Computed values

Task: estimate the r²SCAN+rVV10 result for the palladium platinum indium telluride PdPt₃In₂Te₆ [P3̄m1].
Answer: energy above hull (E_hull) 0.0 meV atom⁻¹, cohesive energy (E_coh) 4.07 eV/atom, DOS at EF 0.34 per eV per atom, Sommerfeld constant without mass enhancement 9.7 mJ/(mol K²), density ρ 9.50 g/cc and DFT+SOC formation energy -0.449 eV/atom

When LuH2 (Fm-3m) is measured, the Sommerfeld coefficient is 2.1 mJ/(mol K²) (with about 5% of lutetium metal in the powder, below 7 K, from the heat capacity, on cold-pressed powders) and the density is 9.22 g/cm³ (fluorite).
Task: estimate the DFT (r2SCAN) result for fluorite-type LuH₂.
Answer: energy above hull (E_hull) 0.0 meV atom⁻¹, cohesive energy (E_coh) 3.76 eV/atom, DOS at EF 0.18 per eV per atom, Sommerfeld constant without mass enhancement 1.29 mJ/(mol K²) and density ρ 9.45 g/cc

Q: What does DFT (r2SCAN) give for NbMo5 [Cmmm]?
A: The energy above hull (E_hull) is 0.0 meV atom⁻¹, the cohesive energy (E_coh) is 5.83 eV/atom, the DOS at EF is 0.49 per eV per atom, the Sommerfeld constant without mass enhancement is 6.84 mJ/(mol K²) and the density ρ is 9.92 g/cc.

Task: estimate the DFT (r2SCAN) result for Ca₅ZnPb₃ intermetallic [P6₃/mcm].
Answer: energy above hull (E_hull) 53 meV atom⁻¹, cohesive energy (E_coh) 2.85 eV/atom, DOS at EF 0.73 per eV per atom, Sommerfeld constant without mass enhancement 15.39 mJ/(mol K²), density ρ 5.52 g/cc and DFT+SOC formation energy -0.618 eV/atom

Q: What does DFT (r2SCAN) give for Y3ZnAl3Sn2 [P-62m]?
A: The energy above hull (E_hull) is 40 meV atom⁻¹, the cohesive energy (E_coh) is 4.04 eV/atom, the DOS at EF is 0.41 per eV per atom, the Sommerfeld constant without mass enhancement is 8.64 mJ/(mol K²), the density ρ is 5.41 g/cc and the DFT+SOC formation energy is -0.587 eV/atom.

Q: What does DFT (r2SCAN) give for Ni₂PdAl₂ intermetallic [P4/mbm]?
A: The energy above hull (E_hull) is 102 meV atom⁻¹, the cohesive energy (E_coh) is 4.70 eV/atom, the DOS at EF is 0.39 per eV per atom, the Sommerfeld constant without mass enhancement is 4.55 mJ/(mol K²) and the density ρ is 7.32 g/cc.

Q: What does DFT (r2SCAN) give for LuCd₂ intermetallic [P6/mmm]?
A: The energy above hull (E_hull) is 0.0 meV atom⁻¹, the cohesive energy (E_coh) is 2.45 eV/atom, the DOS at EF is 0.57 per eV per atom, the Sommerfeld constant without mass enhancement is 4.05 mJ/(mol K²) and the density ρ is 9.60 g/cc.

Task: estimate the DFT (r2SCAN) result for Co₃Ge₂Si [P1].
Answer: energy above hull (E_hull) 79 meV atom⁻¹, cohesive energy (E_coh) 4.58 eV/atom, DOS at EF 0.20 per eV per atom, Sommerfeld constant without mass enhancement 2.82 mJ/(mol K²) and density ρ 8.42 g/cc